Within PBEsol+DMFT, the (11-20) surface of SrNiCu2 (space group R-3m) (4.1 Å film) is found to have an electronic heat capacity coefficient γ of 8.884 mJ/(mol K²).

Within r²SCAN, Ti2GeC MAX phase (space group P63/mmc) is found to have a superconducting gap of 0.028 meV, a London penetration depth of 49 nm, a coherence length of 2900 nm, a Sommerfeld coefficient with phonon enhancement of 5.4 mJ/(K² mol of formula units), a states of both spins at Fermi level of 0.42 per eV per atom and a plasma energy of 4.7 eV. In experiments on it, the Sommerfeld coefficient is 4.8 mJ/(mol K²) (at low temperatures, from the heat capacity).

Within r²SCAN, VWTaRu (space group F-43m) is found to have a lowest optical phonon at the zone centre (negative if imaginary) of 165.8 cm⁻¹, a mean linear thermal expansion coefficient at 300 K of 6.212 10⁻⁶/K, a mean Grüneisen parameter at 300 K of 1.847, a heat capacity at constant pressure at 300 K of 96.64 J/(mol K) and an entropy at 298.15 K of 126.80 J/(mol K).

monoclinic Pu$_{2}$RbCs$_{3}$Br$_{9}$ (space group No. 12) was studied in r²SCAN+U, where its energy above hull equals 15 meV/atom, its states at Fermi level equals 0.43 per eV per atom, its unenhanced Sommerfeld coefficient equals 15.0 mJ/(mol K²), its density equals 4.16 g/cm³ and its states at Fermi level with spin-orbit coupling equals 0.44 per eV per atom.

rhombohedral NiCo (space group No. 166) was studied in r²SCAN, where its energy above hull equals 40 meV/atom, its cohesive energy equals 4.67 eV/atom, its states at Fermi level equals 1.00 per eV per atom, its unenhanced Sommerfeld coefficient equals 4.74 mJ/(mol K²) and its density equals 9.22 g/cm³.

SrMgGe (space group Pnma) was studied in PET-OMAD-S (machine-learned potential), where its lowest optical phonon at the zone centre (negative if imaginary) equals 77.81 cm⁻¹, its mean linear thermal expansion coefficient at 300 K equals 19.80 10⁻⁶/K, its mean Grüneisen parameter at 300 K equals 1.506, its heat capacity at constant pressure at 300 K equals 73.44 J/(mol K) and its entropy at 298.15 K equals 109.83 J/(mol K).

orthorhombic Ru$_{2}$SrGeN (space group No. 63) was studied in r²SCAN, where its energy above hull equals 0.0 meV/atom, its cohesive energy equals 5.11 eV/atom, its states at Fermi level equals 0.53 per eV per atom, its unenhanced Sommerfeld coefficient equals 6.30 mJ/(mol K²) and its density equals 7.70 g/cm³.

tetragonal Ir$_{6}$MnMo (space group No. 123) was studied in r²SCAN, where its energy above hull equals 0.0 meV/atom, its cohesive energy equals 6.78 eV/atom, its states at Fermi level equals 0.60 per eV per atom, its unenhanced Sommerfeld coefficient equals 11.36 mJ/(mol K²), its density equals 19.04 g/cm³ and its formation energy with spin-orbit coupling equals -0.325 eV/atom.